Simulation summary

Calculations on FrGdTe2 (space group R-3m) with r²SCAN+rVV10 yield a Gd 5d electron count per atom (filled states) of 1.8, a Gd 4f electron count per atom (filled states) of 7.1, a band center ε_4f − E_VBM of occupied Gd states of -5.06 eV, a Te 5s electron count per atom (filled states) of 1.7, a band center ε_5s − E_VBM of occupied Te states of -10.06 eV and a Te 5p electron count per atom (filled states) of 4.8.

With r²SCAN+rVV10, we obtain for monoclinic I₄NaU (space group C2/m, monoclinic) a magnetic moment of 0.50 μB/atom.

Calculations on F replacing O (FO) (site 4 of 12) in triclinic BaI₄O₁₂Pd (space group P1, triclinic) (8.33% F) with HSE06 yield a calculated largest eigenvalue gap in the neighborhood of the Fermi level of 1.768 eV, a calculated HOMO-LUMO gap of 1.768 eV and a total spin moment per cell of 1 Bohr magnetons. When undoped BaI4O12Pd (P1) is measured, the band gap is 1.97 eV (UV-vis diffuse reflectance).

Calculations on In(101)/BAs(111)B with r²SCAN+rVV10 yield a shortest distance across the interface of 2.29 Å and an interface dipole Δ of -1.14 eV.

Calculations on orthorhombic AlAsB₃P₃ (space group Pmm2, orthorhombic) with PBEsol yield a transverse acoustic velocity vT in polycrystalline form of 4.970 km/s and a Debye temperature from elastic constants of 681.2 K.

Calculations on ErMgSn (space group I4/mmm) with r2SCAN yield a ρ(300 K) of 24.0 micro-ohm cm.

With r²SCAN+rVV10, we obtain for the (101) surface of stannite Cu2ZnSiTe4 (space group I-42m) a surface energy of 0.56 J/m2.

With r²SCAN+rVV10, we obtain for C2/c Ta6S(001) on R-3m RbHoS2(0001) a shortest distance across the interface of 2.66 Å.

Calculations on Ga2AlAsSb2 (space group I-4m2) with PBEsol (remark: without LO-TO splitting) yield a highest optical phonon frequency at Γ of 265 cm^-1.

Calculations on a neutral O monovacancy (VO) in alpha-Cr₂O₄Sr (site 4e at 0.25 0.58 0.17, O-rich) with r²SCAN+U yield a change in total magnetization of 0.0 Bohr magnetons.

Calculations on orthorhombic Ba₃Nb₁₆O₂₃ (space group Cmmm, orthorhombic) with r2SCAN yield a mean phonon frequency ⟨ω⟩ for Ba atoms of 96 cm^-1, a mean phonon frequency ⟨ω⟩ for Nb atoms of 219 cm^-1 and a mean phonon frequency ⟨ω⟩ for O atoms of 427 cm^-1.

With r2SCAN, we obtain for monoclinic Se₈Ti₅Tl (space group C2/m, monoclinic) a Vzz(Tl) of -3.55 ×10²¹ V/m² and a quadrupole asymmetry parameter for thallium of 0.29.

Calculations on triclinic Fe₂I₈Ra (space group P1̄, triclinic) with r²SCAN+U+rVV10 yield a formation energy from the elements of -0.71 eV atom⁻¹.

With r2SCAN, we obtain for orthorhombic FeMo₁₂Si₃ (space group Pmmm, orthorhombic) an average Bader volume per Mo atom of 14.8 Å3, an average Bader volume per Fe atom of 12.3 Å3 and an average Bader volume per Si atom of 14.7 Å3.

Calculations on trigonal Cl₆SnZr (space group P3̄1c, trigonal) with r²SCAN+rVV10 yield a convex hull distance ΔE_hull of 9 meV per atom, a cohesive energy Ec of 3.96 eV atom⁻¹, a density of 3.00 g/cm3 and a ΔHf (incl. SOC) of -1.794 eV atom⁻¹.

Calculations on Ba3Fe2RhO9 (space group P-3m1) with r²SCAN+U yield an incompressibility of 140 GPa.

With PBEsol+D3(BJ), we obtain for Te replacing Al (TeAl) in chalcopyrite AlCuSe₂ (25% Te) a calculated HOMO-LUMO gap of 0.000 eV.

Calculations on a neutral C-on-N antisite (CN) (next to 4 Ta) in trigonal C₂N₂NbTa₃ (space group P3m1, trigonal) (32-atom cell) with PBEsol yield a N(E) within ~0.4 eV of EF of 0.573 states/eV per atom.

With r²SCAN+U+rVV10, we obtain for hexagonal FrI₃V (space group P6₃/mmc, hexagonal) a calculated minimum direct band gap of 2.85 eV and a calculated Eg (with SOC) of 2.77 eV.

With WC, we obtain for Cd replacing Sn (CdSn) in rhombohedral SnY₄Zn₃ (space group R3̄m, rhombohedral) (14.3% Cd) a N(E) within ~0.4 eV of EF of 0.741 states/eV per atom.

With r²SCAN+rVV10 shifted to the HSE06 gap, we obtain for monoclinic Cl₆In₂Th (space group P2₁/c, monoclinic) a threshold energy for direct absorption of 1 per micrometer of 4.40 eV, a calculated blueshift of the absorption onset from the bandgap of 0.11 eV, a threshold energy for direct absorption of 10 per micrometer of 4.60 eV, an α_dir(589 nm) of 0.00 per μm and a theoretical maximum power conversion efficiency of a 0.5 μm thick solar cell from direct absorption of 0.0 %.

Calculations on monoclinic Cl₆NaTi₂ (space group C2/m, monoclinic) with r²SCAN+U yield a μ_Ti of 1.20 Bohr magnetons.

Calculations on rhombohedral HITeTh (space group R3m, rhombohedral) (at 600 K) with r²SCAN+rVV10 yield a median group speed of heat-carrying modes in the direction of poorest heat conduction of 1.3 km/s and a median lifetime of heat-carrying phonons along the direction of lowest thermal conductivity of 45 ps.

With SevenNet-l3i5 (machine-learned potential), we obtain for trigonal BaLaNi₂P₂ (space group P3̄m1, trigonal) (on the lattice of BaLaNi2As2) a lowest ω_opt(Γ) (< 0 if imaginary) of 57.58 cm^-1.